Task: estimate the DFT (r2SCAN) result for tetragonal Au4Cu5Ni (No. 123).
Answer: mean atomic volume 13.8 Å³ per atom

Q: What does DFT (PBEsol) give for orthorhombic CdCu2SiS4 (No. 40)?
A: The mean atomic volume is 19.3 Å³ per atom.
Measurements on CdCu2SiS4 (Pmn21) find a volume of 19.24 Å³/atom (diffraction).